Al<sub>4</sub>Au<sub>3</sub>SrBaAs (Pmm2) by MS-PBEl → volume per atom 22 Å³ per atom
Hf<sub>2</sub>PuCa<sub>3</sub>N<sub>6</sub> (C2/m) by HSE06 → calculated energy band gap 1.4 eV
potassium zinc fluoride (K4ZnF6) (R-3c) by r2SCAN → energy above the convex hull 10 meV atom⁻¹, crystal binding energy relative to isolated atoms 3.81 eV/atom, mass density 3.08 g/cm³
Al<sub>20</sub>Ti<sub>2</sub>La (Fd-3m) by r2SCANh → volume per atom 17 Å³ per atom; vs lab value: volume = 17.52 Å³/atom (298 K, diffraction)
Ni<sub>2</sub>Ag<sub>2</sub>SbO<sub>6</sub> (C2/m) by r2SCAN+U → worst-axis resistivity scaling figure of merit ρ<sub>0</sub> × λ 164 ×10⁻¹⁶ Ω m²
ZnCaBaP<sub>2</sub> (Cmc2<sub>1</sub>), O<sub>P</sub> center, 4a site (0, 0.45, 0.51), most favorable growth conditions for the defect by r2SCAN+rVV10 with HSE06 band edges → defect formation energy E^f for a mid-gap Fermi level 1.58 eV
NbS1.5Se1.5 (P21/m), random alloy by r2SCAN+rVV10 → volume per atom 20 Å³ per atom
C<sub>18</sub>H<sub>24</sub>CdN<sub>10</sub>O<sub>6</sub> (P-1) by r2SCAN+rVV10 → 2p-projected electron count per N site in the occupied bands 3.1, band center ε_2p − E<sub>VBM</sub> of occupied N states -5.18 eV, 1s-projected electron count per H site in the occupied bands 0.6, band center ε_1s − E<sub>VBM</sub> of occupied H states -5.49 eV